When Pb3Ca (Pm-3m) is calculated with PET-OMAD-S (machine-learned potential), the Hill shear modulus is 15.19 GPa, the isotropic Young's modulus in the Voigt–Reuss–Hill (VRH) scheme is 40.52 GPa, the maximum phonon frequency at Γ (simulation cell) is 144.5 cm⁻¹, the Poisson's ratio (Hill) is 0.334, the vL (polycrystal) is 2.524 km/s and the vt (polycrystal) is 1.261 km/s. When RbAlO2 (rubidium aluminate) (Pna2_1) is calculated with HSE06@PBE, the calculated lowest direct bandgap is 5.367 eV. We ran GGA-PBE on CuPt2Lu (Fm-3m) and found that its magnetic moment per atom is 0.0 μ_B/atom. We ran GGA-PBE on Na (Im-3m) (started as I-43d) and found that its calculated band gap Eg is 0.0 eV. Experimentally, it has a band gap of 0 eV (bcc, a metal, no gap). When C15 Fe2Ti is calculated with GGA-PBE, the highest magnetic moment on any atom is 1.77 μ_B, the magnetic polarization J is 0.85 T, the absolute DOS spin polarization at EF is 8 % and the energy advantage of parallel spin alignment over the best alternative arrangement is 40 meV per magnetic atom. In experiments on Fe2Ti (P63/mmc), the ordered moment is 1.4 μB (for Fe, the largest, on the 6h site, at 4 K). When NiK4O4 (P-1) is calculated with r²SCAN, the D_calc is 2.83 g cm⁻³, the formation energy ΔEcp relative to the most competing phases is 13 meV per atom and the cohesive energy is 3.46 eV atom⁻¹. We ran GGA-PBE on CoNa5O4 (Pmmn) and found that its highest magnetic moment on any atom is 2.63 μ_B, its magnetic polarization J is 0.32 T, its absolute DOS spin polarization at EF is 100 % and its energy advantage of parallel spin alignment over the best alternative arrangement is 1 meV per magnetic atom. We ran r2SCAN+U on Cr2LiSbO6 (R3) and found that its highest magnetic moment on any atom is 2.48 μ_B, its magnetic polarization J is 0.68 T and its energy advantage of parallel spin alignment over the best alternative arrangement is 2 meV per magnetic atom.